DFT results

We ran r²SCAN+U, scaled to measurement on NH4Mg3AlSi3O10(OH)2 [No. 4] (ion: Mn2+) and found that its Eem(Mn²⁺) from r²SCAN+U is 1.63 eV.
When SrCd(CO3)2 [R-3] is calculated with DFT-r2SCAN, the modulus of rigidity is 26 GPa and the elastic modulus (E) is 72 GPa.
When Ba3CaZn2 (001) [No. 99] (outermost layer Ba, subsurface Zn, Ba and Ca) is calculated with DFT-r2SCAN, the work function Φ is 2.56 eV.
We ran r²SCAN+rVV10 on Au(111)/LaPO4(010) (monazite structure) (remark: this method failed a lab check: a work of adhesion's change between two substrates) and found that its separation work is 0.51 J/m2, its work of adhesion (capped at twice the metal surface energy) is 0.51 J/m2 and its wetting angle θ is 126 deg.
We ran DFT-r2SCAN on tetragonal dimagnesium titanate and found that its ρ is 3.55 g/cm³, its energy relative to competing phases is 5 meV per atom and its cohesive energy (E_coh) is 5.94 eV atom⁻¹. In the lab, Mg2TiO4 (P4322) shows a density of 3.52 g/cm³ (tetragonal).
We ran DFT-HSE06 on SrZn2N2 [P-3m1] and found that its calculated bandgap is 1.66 eV. Experiment gives it a band gap of 1.6 eV (powder).
When Co2Pd3Zn4 [No. 129] is calculated with r²SCAN+DMFT at 600 K with a fixed double counting, paramagnetic, the paramagnetic DMFT band gap is 0.0 eV and the maximum single-axis long-lived local moment of the paramagnetic phase from DMFT is 1.00 μ_B.
When the Pd_i defect in anatase (titanium(IV) oxide) (Δμ at the growth limit of lowest defect ΔHf) is calculated with r²SCAN with HSE06 band edges (remark: further charges may be stable), the formation energy E_f of the defect with charge +4 for a Fermi level at the top of the valence band is -5.76 eV, the formation energy E_f of the defect with charge +3 for a Fermi level at the top of the valence band is -3.96 eV, the formation energy E_f of the defect with charge +2 for a Fermi level at the top of the valence band is -2.99 eV and the formation energy E_f of the defect with charge 0 for a Fermi level at the top of the valence band is 3.11 eV.
We ran r²SCAN+rVV10 with HSE06 band edges on AgCl(100)/NaHoS2(10-14) (remark: 4f levels left out) and found that its band offset VBM(AgCl) − VBM(NaHoS2) is 0.0116 eV and its band offset CBM(AgCl) − CBM(NaHoS2) is -0.740 eV.
We ran DFT-r2SCAN on HfNb3Mo2 [P4/mmm] (remark: metallic, and in good metals electrons carry most of the heat) and found that its bulk-to-shear modulus ratio is 3.79, its speed of sound (longitudinal) is 4.89 km s⁻¹, its transverse acoustic velocity is 2.16 km s⁻¹, its Debye sound velocity vD is 2.44 km s⁻¹, its Debye temp. is 278 K and its minimum lattice contribution to the thermal conductivity is 0.75 W/(m K).
When MAB phase manganese aluminium boride (110) (outermost layer half a layer of Al, subsurface B) is calculated with DFT-r2SCAN, the work function Φ is 4.67 eV.
When BiVO4 (bismuth orthovanadate) [No. 15] is calculated with DFT-r2SCAN, the average Bader volume of Bi is 18.5 Å³, the average Bader volume of V is 7.6 Å³ and the average Bader volume of O is 16.2 Å³.
When SrLaBi2S6 [No. 14] is calculated with r²SCAN+rVV10, the modulus of rigidity is 26.0 GPa, the elastic modulus (E) is 67.1 GPa, the Poisson ratio is 0.29, the ρ is 5.60 g/cm³, the hydrostatic bulk modulus is 53.0 GPa and the universal anisotropic index is 0.74.
We ran r²SCAN+rVV10 on MnPtS4 [No. 12] (temperature: 300 K) and found that its median phonon mean free path for heat conduction is 120 nm, its median group velocity of heat-carrying phonons is 2.7 km s⁻¹ and its median relaxation time of heat-carrying phonons is 36 ps.
When ScHfNi2Al4 [No. 38] is calculated with DFT-r2SCAN, the Im ε_inter at ħω = 3 eV is 12 and the Im ε_inter at ħω = 5 eV is 11.
We ran revPBE+D3 on beta-RuP4 [P-1] and found that its ΔHf is -0.56 eV atom⁻¹.